First-principles data

formula, space group, case, lab value, method, remark, result
(10-10)-oriented wurtzite InN surface, -, film 12.3 angstroms in thickness, bulk InN (P63mc): band gap 0.7 eV (photoluminescence), GGA-PBE, -, calculated band-gap energy 0.32 eV
RhVO4, I41md, -, -, r²SCAN, -, net magnetization 0.00 Bohr magnetons per atom
Na2BaGeTe4, I-42m, -, -, r²SCAN+rVV10, -, modulus of rigidity (G) 8 GPa; Young modulus 21 GPa
rock-salt SrS, -, sheared by +1.5% between the [001] and [110] axes, unstrained SrS (Fm-3m): band gap 4.1 eV (298 K), GW (G0W0 from PBE), -, calculated band-gap energy 3.85 eV
NaMg2InS4, No. 65, -, -, r²SCAN, -, CBM effective mass 0.42 m_0
H–Si–Si–OH surface dimer under +1.5% strain, -, -, -, GGA-PBE, -, strain and steric energy 0.03 eV per dimer; ionisation potential 4.36 eV
fcc Au, -, +1.5% equibiaxial strain in (110), "unstrained Au (Fm-3m): volume 16.88 Å³/atom (293 K, diffraction)", EAM (force field), -, mean atomic volume 17.2 Å³/atom
TiAlCu2, No. 99, -, TiAlCu2 (Fm-3m): volume 13.66 Å³/atom (diffraction), LDA, -, mean atomic volume 13.0 Å³/atom
LiLuZnF6, No. 149, -, -, r²SCAN, -, net magnetization 0.00 Bohr magnetons per atom
KSmMo2O8, No. 82, -, -, r²SCAN, 4f moments left out, net magnetization 0.00 Bohr magnetons per atom
RbVSe2, No. 70, -, -, GGA-PBEsol, -, formation energy from the elements -0.89 eV/atom
HfWSi, P3m1, -, -, GGA-PBE, -, formation energy from the elements 0.04 eV/atom